## Nb2PbTi (space group P42/mmc, tetragonal)
PBEsol+DMFT results
Sommerfeld constant: 22.652 mJ/(mol K²)

## AlRh2Ta (space group P4/mmm, tetragonal)
PBEsol+DMFT results
Sommerfeld constant: 4.704 mJ/(mol K²)

## TaCrGe (space group P-62m)
PBEsol+DMFT results
Sommerfeld constant: 3.936 mJ/(mol K²)

## Ti2Co (space group I4/mcm)
PBEsol+DMFT results
Sommerfeld constant: 11.091 mJ/(mol K²)
observed: Ti2Co (Fd-3m): Sommerfeld coefficient 5.85 mJ/(mol K²) (by heat capacity, on a single crystal)

## HfNbC2 (space group Pmmn)
PBEsol+DMFT results
Sommerfeld constant: 3.132 mJ/(mol K²)

## Mn2FeAl2B2 (space group Cmmm)
PBEsol+DMFT results
Sommerfeld constant: 15.400 mJ/(mol K²)

## CN4Nb2Ta3 (space group P-6m2, hexagonal)
PBEsol+DMFT results
Sommerfeld constant: 5.68 mJ/(mol K²)

## TaVSi2As2 (space group P4mm), +1.2% biaxial strain in the (110) plane
PBEsol+DMFT results
Sommerfeld constant: 4.830 mJ/(mol K²)

## Bi2GaTi3Zr3 (space group P-62m, hexagonal), +0.8% (0001) biaxial strain
PBEsol+DMFT results
Sommerfeld constant: 5.733 mJ/(mol K²)

## AgAlCo2 (space group P3m1, trigonal)
PBEsol+DMFT results
Sommerfeld constant: 62.40 mJ/(mol K²)

## CrN (space group Pnma, orthorhombic)
PBEsol+DMFT results
Sommerfeld constant: 4.100 mJ/(mol K²)

## Ni4Pt (space group I4/m, tetragonal), (110) slab, 8.0 Å thick
PBEsol+DMFT results
Sommerfeld constant: 90.80 mJ/(mol K²)

## cubic perovskite PbMoO3 (space group Pm-3m)
PBEsol+DMFT results
Sommerfeld constant: 8.170 mJ/(mol K²)

## NiPd4, slab model of the (001) surface, t_film ≈ 9 Å, surface ∥ parent {100}_cubic, outermost Pd → Pt
PBEsol+DMFT results
Sommerfeld constant: 32.305 mJ/(mol K²)

## Co3Ir4Ru (space group P4/mmm, tetragonal)
PBEsol+DMFT results
Sommerfeld constant: 56.064 mJ/(mol K²)

## SrNi4P2 (space group P42/mnm)
PBEsol+DMFT results
Sommerfeld constant: 20.657 mJ/(mol K²)

## V2FeRu (space group P4/mmm), 1 + 1 superlattice
PBEsol+DMFT results
Sommerfeld constant: 41.40 mJ/(mol K²)

## CrRh3 (space group Pm-3m, cubic), +2% (001) biaxial strain, out-of-plane dimension fixed
PBEsol+DMFT results
Sommerfeld constant: 35.956 mJ/(mol K²)

## Fe3SnAl2 (space group P4/mmm), on the lattice of Fe3GaAl2
PBEsol+DMFT results
Sommerfeld constant: 28.200 mJ/(mol K²)

## NbCoTe2 (space group Cmce)
PBEsol+DMFT results
Sommerfeld constant: 10.192 mJ/(mol K²)

## S5TeVW2 (space group Cm, monoclinic)
PBEsol+DMFT results
Sommerfeld constant: 16.290 mJ/(mol K²)

## ScPd4ZnGa2 (space group P4/mmm)
PBEsol+DMFT results
Sommerfeld constant: 8.024 mJ/(mol K²)

## Pd5V (space group Cmmm, orthorhombic), -0.8% (100) biaxial strain
PBEsol+DMFT results
Sommerfeld constant: 31.638 mJ/(mol K²)

## Cu2IrNi (space group P4mm, tetragonal)
PBEsol+DMFT results
Sommerfeld constant: 11.124 mJ/(mol K²)